DFT results

r2SCAN meta-GGA run on TaTi (P2_1/m) finished: energy above hull (E_hull) = 57 meV per atom, E_coh = 6.27 eV atom⁻¹, density of states at the Fermi energy = 1.10 per eV per atom, unrenormalised electronic heat capacity coefficient = 5.20 mJ/(mol K²), theoretical density = 10.78 g/cm^3, ΔE_f with SOC = 0.048 eV atom⁻¹
r2SCAN meta-GGA run on ScAgSrSe3 (P2_1/m) finished: vibrational entropy S_vib at T = 50 K = 34.2 J/(mol K), vibrational entropy S_vib at T = 100 K = 94.2 J/(mol K), vibrational entropy S_vib at T = 200 K = 181.8 J/(mol K), vibrational entropy S_vib at T = 298 K = 238.2 J/(mol K), vibrational entropy S_vib at T = 600 K = 340.8 J/(mol K), vibrational entropy S_vib at T = 1000 K = 417.0 J/(mol K)
PBEsol with spin–orbit coupling run on CrB-type WB finished: superconducting gap Δ = 0.91 meV, relative spread of the superconducting gap = 46 %, London penetration depth λ_L = 36 nm, superconducting coherence length = 95 nm, renormalized Sommerfeld coefficient γ_0(1 + λ_ep) = 3.3 mJ/(K² mol of formula units), spin-summed density of states at the Fermi energy = 0.42 per eV per atom; vs experiment: WB (I41/amd): Sommerfeld coefficient 2.12 mJ/(mol K²)
r2SCAN+rVV10 run on Sr4N2Br (R-3m) finished: energy above hull (E_hull) = 4 meV per atom, E_coh = 3.89 eV atom⁻¹, density of states at the Fermi energy = 0.13 per eV per atom, unrenormalised electronic heat capacity coefficient = 2.10 mJ/(mol K²), theoretical density = 4.10 g/cm^3
r2SCAN meta-GGA run on BaAg7F12 (Im-3) finished: energy above hull (E_hull) = 22 meV per atom, E_coh = 3.31 eV atom⁻¹, density of states at the Fermi energy = 0.46 per eV per atom, unrenormalised electronic heat capacity coefficient = 21.6 mJ/(mol K²), theoretical density = 6.04 g/cm^3
r2SCAN meta-GGA run on Zn3CuSe4 (P-43m) finished: energy above hull (E_hull) = 49 meV per atom, E_coh = 2.94 eV atom⁻¹, density of states at the Fermi energy = 0.49 per eV per atom, unrenormalised electronic heat capacity coefficient = 9.28 mJ/(mol K²), theoretical density = 5.41 g/cm^3
r2SCAN, harmonic, at constant volume run on ScC (Pmmn) finished: lattice specific heat at 298 K in the harmonic approximation (r2SCAN) = 37.6 J/(mol K)
PBEsol+DMFT run on Ir2PtNi (Cmcm) finished: electronic specific heat coefficient = 11.612 mJ/(mol K²)
r2SCAN meta-GGA run on SnGa2Ca2 (Cmmm) finished: energy above hull (E_hull) = 103 meV per atom, E_coh = 3.18 eV atom⁻¹, density of states at the Fermi energy = 0.40 per eV per atom, unrenormalised electronic heat capacity coefficient = 4.65 mJ/(mol K²), theoretical density = 4.72 g/cm^3, ΔE_f with SOC = -0.558 eV atom⁻¹
r2SCAN meta-GGA run on Mn5VNb2B2 (P4/mbm) finished: energy above hull (E_hull) = 109 meV per atom, E_coh = 4.89 eV atom⁻¹, density of states at the Fermi energy = 0.52 per eV per atom, unrenormalised electronic heat capacity coefficient = 12.2 mJ/(mol K²), theoretical density = 7.52 g/cm^3
r2SCAN meta-GGA run on GaAg7Sr2 (P-4m2) finished: energy above hull (E_hull) = 91 meV per atom, E_coh = 2.81 eV atom⁻¹, density of states at the Fermi energy = 0.36 per eV per atom, unrenormalised electronic heat capacity coefficient = 8.5 mJ/(mol K²), theoretical density = 7.22 g/cm^3
r2SCAN meta-GGA run on HoAsSe (Pnma) finished: energy above hull (E_hull) = 0.0 meV per atom, density of states at the Fermi energy = 0.008 per eV per atom, unrenormalised electronic heat capacity coefficient = 0.054 mJ/(mol K²), theoretical density = 8.03 g/cm^3
PBEsol+DMFT run on Sc2NiGa (P4/mmm) finished: electronic specific heat coefficient = 6.712 mJ/(mol K²)
r2SCAN meta-GGA run on Ca2Mg2Pd15 (R-3m) finished: energy above hull (E_hull) = 69 meV per atom, E_coh = 4.02 eV atom⁻¹, density of states at the Fermi energy = 0.94 per eV per atom, unrenormalised electronic heat capacity coefficient = 42.0 mJ/(mol K²), theoretical density = 8.81 g/cm^3
r2SCAN meta-GGA run on BiZn2Sc5 (I4/mcm) finished: energy above hull (E_hull) = 13 meV per atom, E_coh = 3.62 eV atom⁻¹, density of states at the Fermi energy = 0.71 per eV per atom, unrenormalised electronic heat capacity coefficient = 13.44 mJ/(mol K²), theoretical density = 5.40 g/cm^3, ΔE_f with SOC = -0.435 eV atom⁻¹
r2SCAN+rVV10 run on CoNiSe4 (P2/m) finished: energy above hull (E_hull) = 10 meV per atom, E_coh = 3.80 eV atom⁻¹, density of states at the Fermi energy = 0.33 per eV per atom, unrenormalised electronic heat capacity coefficient = 4.62 mJ/(mol K²), theoretical density = 6.72 g/cm^3
r2SCAN, harmonic, at constant volume run on MoGa2O6 (P4_2/mnm) finished: lattice specific heat at 298 K in the harmonic approximation (r2SCAN) = 167.4 J/(mol K)
r2SCAN meta-GGA run on AgBa4Ge (C2/c) finished: energy above hull (E_hull) = 70 meV per atom, E_coh = 2.82 eV atom⁻¹, density of states at the Fermi energy = 0.69 per eV per atom, unrenormalised electronic heat capacity coefficient = 9.72 mJ/(mol K²), theoretical density = 4.63 g/cm^3
PET-OMAD-S (machine-learned potential) run on MgO (Pm-3n) finished: lowest q = 0 optical phonon frequency ν_opt (minus sign if imaginary) = 174.7 cm^-1, α_V/3 (300 K) = 4.931 ppm/K, thermodynamic Grüneisen parameter γ_th at 300 K = 0.684, isobaric heat capacity at 300 K = 36.90 J/(mol K), entropy at 298.15 K = 31.38 J/(mol K); vs experiment: MgO (Fm-3m): linear thermal expansion coefficient 13.5 10⁻⁶/K (approximate), Grüneisen parameter 1.54 (300 K, from measured expansion); MgO (periclase, Fm-3m): heat capacity 37.15 J/(mol K) (298 K), standard entropy 26.94 J/(mol K) (298 K)
r2SCAN meta-GGA run on Sn2Co3Ti2 (R3m) finished: energy above hull (E_hull) = 23 meV per atom, E_coh = 4.64 eV atom⁻¹, density of states at the Fermi energy = 0.67 per eV per atom, unrenormalised electronic heat capacity coefficient = 10.99 mJ/(mol K²), theoretical density = 7.98 g/cm^3, ΔE_f with SOC = -0.349 eV atom⁻¹
r2SCAN+rVV10 run on Cu2Bi2LaO4Te2 (I4/mmm) finished: energy above hull (E_hull) = 0.0 meV per atom, E_coh = 4.57 eV atom⁻¹, density of states at the Fermi energy = 0.18 per eV per atom, unrenormalised electronic heat capacity coefficient = 4.7 mJ/(mol K²), theoretical density = 7.99 g/cm^3, ΔE_f with SOC = -1.404 eV atom⁻¹
r2SCAN+rVV10 run on Zr18.5Hf13Ba2.7O65.8 glass (remark: a learned potential made the glass) finished: vibrational entropy at 300 K = 2.44 k_B per atom, ZPVE = 66.2 meV per atom
r2SCAN+rVV10 run on GaGeS (R-3m) finished: vibrational entropy S_vib at T = 50 K = 10.5 J/(mol K), vibrational entropy S_vib at T = 100 K = 30.0 J/(mol K), vibrational entropy S_vib at T = 200 K = 65.4 J/(mol K), vibrational entropy S_vib at T = 298 K = 91.2 J/(mol K), vibrational entropy S_vib at T = 600 K = 141.0 J/(mol K), vibrational entropy S_vib at T = 1000 K = 178.5 J/(mol K)
PBEsol+DMFT run on CoLaBN(100) (P4/nmm), film 16.6 angstroms in thickness finished: electronic specific heat coefficient = 2.884 mJ/(mol K²)
PBEsol+DMFT run on Zr3VIn2C2 (P3m1) finished: electronic specific heat coefficient = 9.280 mJ/(mol K²)
r2SCAN+rVV10, harmonic run on Ti3Ba4O10 (Fmm2) finished: r2SCAN ratio of the top to the bottom of the first phonon gap (1 if gapless) = 1.04, zero-point energy (ZPE) calculated with r2SCAN = 56.6 meV per atom, r2SCAN vibrational entropy at 298 K = 379 J/(mol K)
r2SCAN meta-GGA run on PtNi3Sr2Sb4 (P-4m2) finished: energy above hull (E_hull) = 27 meV per atom, E_coh = 3.98 eV atom⁻¹, density of states at the Fermi energy = 0.55 per eV per atom, unrenormalised electronic heat capacity coefficient = 13.0 mJ/(mol K²), theoretical density = 8.07 g/cm^3, ΔE_f with SOC = -0.627 eV atom⁻¹
r2SCAN, quasi-harmonic to first order, at constant pressure, with the electrons' part, if any run on α-quartz GeO2 finished: C_P (r²SCAN, T = 300 K) = 52.5 J/(mol K); vs experiment: heat capacity 52.1 J/(mol K) (hexagonal)
r2SCAN meta-GGA run on SnInPdMg (P3m1) finished: energy above hull (E_hull) = 74 meV per atom, E_coh = 3.23 eV atom⁻¹, density of states at the Fermi energy = 0.33 per eV per atom, unrenormalised electronic heat capacity coefficient = 3.08 mJ/(mol K²), theoretical density = 6.58 g/cm^3, ΔE_f with SOC = -0.366 eV atom⁻¹
r2SCAN meta-GGA run on LiCoAs (P4/nmm) finished: energy above hull (E_hull) = 0.0 meV per atom, density of states at the Fermi energy = 0.54 per eV per atom, unrenormalised electronic heat capacity coefficient = 3.78 mJ/(mol K²), theoretical density = 5.43 g/cm^3
r2SCAN+rVV10 run on Cd3Te2Se (Cc) finished: vibrational entropy S_vib at T = 50 K = 60.0 J/(mol K), vibrational entropy S_vib at T = 100 K = 128.4 J/(mol K), vibrational entropy S_vib at T = 200 K = 219.6 J/(mol K), vibrational entropy S_vib at T = 298 K = 277.2 J/(mol K), vibrational entropy S_vib at T = 600 K = 380.4 J/(mol K), vibrational entropy S_vib at T = 1000 K = 456.0 J/(mol K)
r2SCAN meta-GGA run on Rh5Ir (Cmmm) finished: energy above hull (E_hull) = 4 meV per atom, E_coh = 5.73 eV atom⁻¹, density of states at the Fermi energy = 1.12 per eV per atom, unrenormalised electronic heat capacity coefficient = 15.90 mJ/(mol K²), theoretical density = 14.18 g/cm^3, ΔE_f with SOC = -0.019 eV atom⁻¹